First-principles data

crystal & space group & case & method & remark & result & experimental value \\
\hline
Li2BeSi & P63/mmc, No. 194 & - & PBEsol & - & phonon contribution to the resistivity at T = 300 K along the best-conducting axis 14.45 μΩ-cm; resistivity anisotropy ρ_max/ρ_min 3.99; phonon-limited electrical resistivity at 77 K from the Ziman formula 1.13 μΩ-cm; phonon-limited TCR at 300 K 0.48 % per K; Drude transport lifetime τtr at T = 300 K 29.8 fs; PBEsol plasma energy 2.92 eV & - \\
Na2PoTe & Cmcm & - & r2SCAN+rVV10 & - & formation energy -0.69 eV/atom & - \\
NiO(OH) & Cm, No. 8 & - & r2SCAN+rVV10 & the magnetic order is undecided & net spin moment 0.25 μ_B/atom & - \\
SrMgHfTiO6 & F-43m, No. 216 & at 4 GPa & PBE & - & volume 12.5 Å³ per atom & - \\
Na4Mg5Se5Cl4 & Pmmn, No. 59 & - & r2SCAN & - & net spin moment 0.00 μ_B/atom & - \\
Ca3V2O8 & C2/m, No. 12 & - & r2SCAN & - & formation energy -3.09 eV/atom & Ca3V2O8 (R3c): formation enthalpy = -3782.5 kJ/mol (298 K) \\
Ba2Co2O5 & P4/mmm, No. 123 & double counting: following, kelvin: 600 & PBEsol+DMFT at 600 K, paramagnetic & - & energy gap from paramagnetic DMFT 1.5 eV; largest long-lived local moment along one axis in paramagnetic DMFT 3.6 μB; maximum root-mean-square z component of the instantaneous local moment in DMFT 3.67 μB & - \\
double perovskite Cs2NaYCl6 & - & - & r2SCAN & - & net spin moment 0.00 μ_B/atom & - \\
YPd2Be2 & I4/mmm, No. 139 & - & r2SCAN & - & D_calc 7.04 g cm⁻³; cohesive energy Ec 4.58 eV/atom; DOS at the Fermi level 0.464 per eV per atom & - \\
TaTi2C3 & P-3m1, No. 164 & using the ZrTi2C3 cell parameters & PBEsol & - & density of electronic states g(E) within roughly 0.2 eV on either side of the Fermi level 0.269 states/eV per atom; ħω_p (directional average) 5.032 eV; unscreened plasma energy in the basal plane 4.958 eV; free-carrier plasma energy in the c direction 5.176 eV; ρ × λ (directional average) 12.59 10⁻¹⁶ Ω m²; product of resistivity and electron mean free path in the ab plane 13.03 10⁻¹⁶ Ω m² & - \\
TlW6Br9Cl4 & Imm2, No. 44 & - & G0W0 from r2SCAN (with r2SCAN's spin-orbit coupling added) & - & calculated spin-orbit-corrected G0W0 minimum direct gap 3.14 eV; calculated energy difference between the lowest direct and fundamental quasiparticle gaps (G₀W₀ including spin–orbit coupling) 0.07 eV & - \\
Sc3WC4 & Immm, No. 71 & - & r2SCAN & - & formation energy -0.46 eV/atom & - \\
WSe3Br6 & P-1 & - & r2SCAN+rVV10 & - & volume 29.9 Å³ per atom & - \\
Y2Rh2In & P4/mbm, No. 127 & - & r2SCAN & - & D_calc 7.85 g cm⁻³; decomposition energy (negative if stable) 40 meV atom⁻¹; cohesive energy Ec 5.11 eV/atom; DOS at the Fermi level 0.54 per eV per atom & - \\
RuSe2 & Pa-3, No. 205 & at 3 GPa & PET-OMAD-S (machine-learned potential) & - & volume 16.9 Å³ per atom & RuSe2 (Pa-3) at ambient pressure: volume = 17.42 Å³/atom (diffraction) \\
LiPdPb & P63/mmc, No. 194 & - & r2SCAN & - & volume 18.8 Å³ per atom & - \\